Within r2SCAN, the (10-10) surface of Au2InGa2 in P63/mmc (ending in half a plane of In over AuGa) is found to have a surface energy of 0.8 J m-2.
the Mg₃Nb₂O₈ (010) surface in C2/m, no. 12 was studied in r2SCAN (remark: may be polar), where its surface energy equals 2.3 J m-2.
Within r2SCAN, NaCr₂CmO₈ in I4̄m2, no. 119 is found to have a magnitude of the Cm spin magnetic moment with spin-orbit coupling of 6.23 μ_B.
Within r2SCAN+rVV10, RbDyZnTe₃ in Cmcm, no. 63 (remark: 4f levels left out) is found to have a computed band gap Eg of 1.7 eV.
Within r2SCAN+U, Ca2NiCoO6 in I4/m is found to have a μ0M of 0.34 T and a P(EF) of 100 %.
Within r2SCAN+rVV10, a vertical MoTeSe/GeSe heterostructure of monolayers is found to have a binding energy Eb of 19.94 meV Å⁻², a separation between the two sheets of 3.32 Å and an interface dipole energy of 0.032 eV.
Within r2SCAN+rVV10, non-crystalline Hf₀.₅₃Mg₀.₄₇O₁.₅₃ (remark: a learned potential made the glass) is found to have a constant-volume specific heat (harmonic approximation, 500 K) of 0.432 kJ/(kg K) and a constant-volume specific heat (harmonic approximation, 600 K) of 0.446 kJ/(kg K).
Within r2SCAN, Ba3Ti2O7 in Fmm2 is found to have a computed lowest direct bandgap of 2.944 eV.
HfO2 in P-3m1 was studied in r2SCAN+rVV10, where its shear elastic modulus equals 44 GPa and its Young's modulus equals 111 GPa. In experiments on HfO2 (P21/c), the shear modulus is 109.2 GPa (powder, sonic resonance at room temperature). In experiments on HfO2 (phase not stated), the Young's modulus is 220 GPa.
Within r2SCAN, LaC₂BrO₆ in C2/c, no. 15 is found to have a splitting of the top two valence bands of 0.00 eV.
A neutral Na-on-Tl antisite in Na2TlAs in P21/m (32-atom cell) was studied in GW (G₀W₀@r2SCAN), where its computed max. energy gap near EF equals 0.730 eV and its computed energy gap between occupied and unoccupied states equals 0.730 eV.
Within r2SCAN, Hg₃Ti₆N₄ in P6₃/mmc, no. 194 is found to have a bulk modulus B0 of 162 GPa.